Computed values

Crystal, Symmetry, System, Theory, Remark, Enthalpy of formation [eV per atom], expt.
orthorhombic RbBaGaThTe5, "Cmc21, No. 36", -, r2SCAN+rVV10, -, -1.30, -
cubic SrCa(O2)3, "Pm-3, No. 200", -, PBE, -, -1.38, -
tetragonal HgI2, "I-42d, No. 122", -, HSE06+D3, -, -0.36, HgI2 (P42/nmc): formation enthalpy -0.351 eV/atom
Ba3SrO4, Pmmm, -, r2SCAN, -, -2.79, -
rhombohedral BaSrTi2O6, "R3m, No. 160", -, r2SCAN, -, -3.42, -
TiFeCoGe, P4/nmm, -, r2SCAN, -, -0.38, -
tetragonal Na2MgHgSn2, "P4/mmm, No. 123", -, r2SCAN+rVV10, -, -0.21, -
monoclinic MgCdI4, "C2/m, No. 12", "2D form, layer number N = 1", LDA, doubtful: it includes the strain energy of another functional's geometry, -1.13, -
rhombohedral CsZn2(BO3)F2, "R32, No. 155", -, HSE06, -, -2.31, -
orthorhombic RhSbSe, "Pca21, No. 29", -, r2SCAN+D4, -, -0.65, -
HfZrTiSe6, P3m1, -, revPBE, doubtful: it includes the strain energy of another functional's geometry, -1.19, -
L21 HfNi2Al, -, -, LDA, -, -0.67, "formation enthalpy -232.8 kJ/mol, or -0.6032 eV/atom (high-temperature direct synthesis calorimetry)"
CaRh2Si2, I4/mmm, -, PET-OMAD-S (machine-learned potential), -, -1.02, -
monoclinic CsGaHP3O10, "P2/c, No. 13", -, r2SCAN, -, -2.27, -
tetragonal ScPb, "P4/mmm, No. 123", -, r2SCAN, -, -0.43, -
hexagonal GeSi, "P63mc, No. 186", -, r2SCAN, -, 0.02, -